{"compound": "dicalcium manganate", "space_group": "I4₁/acd, #142", "expt.": "ordered moment = 2.6 μB (for Mn, 1.5 K, neutron powder diffraction)", "method": "r2SCAN+U", "largest spin moment within a sphere [μB]": 2.50, "mean spin splitting in the top 1 eV of filled states [eV]": 0.017, "mean spin splitting in the bottom 1 eV of empty states [eV]": 0.017, "best other order less best altermagnet [meV per magnetic atom]": 0.0}